Computed values

| compound | space group | case | method | remark | result | experiment |
|---|---|---|---|---|---|---|
| orthorhombic Mg3MoN4 | Pmn2_1 | N_i defect | r²SCAN with HSE06 band edges | further charges may be stable | zero-phonon line for electron capture in charge state +1 2.80 eV; relaxation energy for electron capture in charge state +1 0.76 eV; ⟨ħω⟩ (e⁻ capture, initial q = +1) 121 meV; lower bound on the electron–phonon coupling strength (Huang–Rhys S) for electron capture at defect charge +1 6.3; classical energy barrier to non-radiative electron capture by the defect in charge state +1 1.37 eV; peak photon energy emitted if electron capture by the +1 charge state is radiative 2.04 eV | - |
| Ga2SnTe | I-42d | - | HSE06 | - | theoretical bandgap 0.7 eV | - |
| orthorhombic CsCaPuF6 | Imma | - | r²SCAN+U | - | net magnetization 0.28 T | - |
| orthorhombic strontium pyroantimonate (Sr2Sb2O7) | Imma | - | r2SCAN | - | high-frequency edge of the phonon DOS 787 1/cm; arithmetic mean of the phonon frequencies 348 1/cm; θ_D (from mean phonon frequency) 668 K; widest gap in the phonon density of states 35 1/cm; ZPVE 64.8 meV atom⁻¹; c_V(298 K) 0.399 J/(g K) | - |
| tetragonal AgZnGa2 | P4/mmm | - | r2SCAN | - | width of the energy range where the principal components of Re ε differ in sign 0.00 eV; interband ε_2 averaged over 800–2500 nm 35 | - |
| cubic Ca8Pt | Fm-3m | - | SG4 | without LO-TO splitting | highest optical phonon frequency at Γ 218 1/cm | - |
| orthorhombic LaCuSi2 | Cmcm | - | r2SCAN | - | formation energy per atom -0.6 eV/atom | - |
| triclinic B6N2P2SbAs | P1 | - | PET-MAD-S 1.6 (machine-learned potential) | - | cell volume per atom 12 Å3/atom | - |
| monoclinic zinc pyroarsenate (Zn2As2O7) | C2/m | - | r2SCAN | - | cell volume per atom 12 Å3/atom | Zn2As2O7 (C2/c): volume 12.13 Å³/atom (240 K, diffraction) |
| cubic Rb2CoF6 | Fm-3m | - | r²SCAN+U | - | avg. Bader charge (Rb) 0.93 e; avg. Bader charge (Co) 1.98 e; avg. Bader charge (F) -0.64 e | - |
| double perovskite Gd2MgIrO6 | - | - | r2SCAN | - | square root of the a-axis mean-square displacement of Gd at 298 K 0.072 angstrom; u_rms(Gd) along b at 298 K 0.064 angstrom; Gd c-axis RMS displacement at 298 K 0.073 angstrom; square root of the a-axis mean-square displacement of Mg at 298 K 0.071 angstrom; u_rms(Mg) along b at 298 K 0.068 angstrom; Mg c-axis RMS displacement at 298 K 0.069 angstrom | - |
| BaLa2MnS5 | I4/mcm | - | r2SCAN | - | magnitude of C_Q(La) 19.3 MHz; highest NQR transition frequency for La 4.12 MHz; EFG tensor eigenvalue V_zz for Mn -3.51 ×10²¹ V/m²; asymmetry parameter of the electric field gradient at Mn 0.00; magnitude of C_Q(Mn) 28.0 MHz; highest NQR transition frequency for Mn 8.41 MHz | - |